Simulation summary

Ba1 F8 Fe2 (space group C2) by DFT-HSE06 -> calculated E_g^dir 5.23 eV
Ag3AsS3 (space group C2/c) by DFT-HSE06 -> calculated E_g^dir 2.76 eV, calculated E_g^SOC 2.70 eV, theoretical density 5.21 g/cm3, signed distance to the hull of all other phases (positive above) -17 meV per atom; vs lab value: density = 5.5 g/cm³ (xanthoconite); Ag3AsS3 (R3c): smallest direct gap = 2.17 eV (optical absorption); Ag3AsS3 (proustite, R3c): band gap = 1.85 eV (powder, diffuse reflectance spectroscopy)
C₁₀H₁₆O₂ (space group P2₁) by DFT-HSE06 -> calculated E_g^dir 6.18 eV, calculated E_g^SOC 6.18 eV
F1 H1 Sr1 (space group Pnma) by DFT-HSE06 -> calculated E_g^dir 5.09 eV, calculated E_g^SOC 4.90 eV
Ag1 Ge1 Ir1 O6 (space group C2/c) by DFT-HSE06 -> calculated E_g^dir 1.20 eV
F8 Na1 Rb1 Y2 (space group Pmmm) by DFT-HSE06 -> calculated E_g^dir 8.94 eV, calculated E_g^SOC 8.61 eV
Na2NiTeO6 (space group P-31c) by DFT-HSE06 -> calculated E_g^dir 3.29 eV, calculated E_g^SOC 3.26 eV
Ag3InTiSe4 (space group P-43m) by DFT-HSE06 -> calculated E_g^dir 2.43 eV, calculated E_g^SOC 2.13 eV
Mo1 O6 Sr2 V1 (space group Pmmm) by DFT-HSE06 -> calculated E_g^dir 0.66 eV
orthorhombic NaBH₄ by DFT-HSE06 -> calculated E_g^dir 7.85 eV
CsLiSO4 (space group Pnma) by DFT-HSE06 -> calculated E_g^dir 7.13 eV, calculated E_g^SOC 7.13 eV
NiAlTaO6 (space group P42nm) by r2SCAN+U -> calculated E_g^dir 0.13 eV
CaLa(O2)2F (space group P1) by DFT-HSE06 -> calculated E_g^dir 5.47 eV
Br4 Cd1 Cs2 (space group Pnma) by DFT-HSE06 -> calculated E_g^dir 4.51 eV, calculated E_g^SOC 4.42 eV
ordered Cs₀.₇₅K₀.₂₅Te (space group Immm) by DFT-HSE06 -> calculated E_g^dir 1.41 eV, calculated E_g^SOC 1.07 eV, calculated lowest direct bandgap including spin-orbit interaction 1.35 eV
Mn1 Rb1 S3 Ti1 (space group P1̄) by DFT-r2SCAN -> calculated E_g^dir 0.38 eV
Sr5SeS4 (space group C2/m) by DFT-HSE06 -> calculated E_g^dir 3.67 eV, calculated E_g^SOC 3.23 eV
Li7 Mo1 O6 (space group P1) by DFT-HSE06 -> calculated E_g^dir 1.87 eV
Ba1 H6 Li2 Sr1 (space group Fm3̄m) by DFT-r2SCAN -> calculated E_g^dir 2.70 eV
Br1 I6 U2 (space group P1) by DFT-HSE06 -> calculated E_g^dir 0.74 eV
CsGaS₂-mC16 by DFT-HSE06 -> calculated E_g^dir 4.23 eV, theoretical density 3.41 g/cm3, signed distance to the hull of all other phases (positive above) -47 meV per atom
Ca1 Na1 O4 P1 (space group Cmcm) by DFT-HSE06 -> calculated E_g^dir 6.66 eV
Hf1 Mn2 O6 (space group P3̄1m) by r2SCAN+U -> calculated E_g^dir 2.49 eV, calculated E_g^SOC 2.35 eV
Sr2Eu2As2O (space group I4/mmm) by DFT-HSE06 -> calculated E_g^dir 0.64 eV
Cs2PtF6 (space group P-3m1) by DFT-HSE06 -> calculated E_g^dir 4.98 eV
alpha-Cu₂As₂O₇ by DFT-HSE06 -> calculated E_g^dir 4.24 eV
Cd7 Hg8 O16 Pd1 (space group P2₁/c), nonmagnetic calculation by DFT-HSE06 -> calculated E_g^dir 1.56 eV, theoretical density 8.64 g/cm3
F1 N1 Sr1 (space group C2/m) by DFT-HSE06 -> calculated E_g^dir 2.35 eV
MgIrTaO6 (space group P42nm) by DFT-r2SCAN -> calculated E_g^dir 0.43 eV
Ag1 O10 Ti2 Tl1 V2 (space group Pna2₁) by r2SCAN+U -> calculated E_g^dir 2.55 eV
B12 Na2 Ni2 O21 (space group C2/c) by DFT-HSE06 -> calculated E_g^dir 5.44 eV
AlH3 (space group R-3c) by SCAN -> calculated E_g^dir 3.13 eV; vs lab value: optical gap = 3.72 eV (powder, UV-vis diffuse reflectance absorption edge)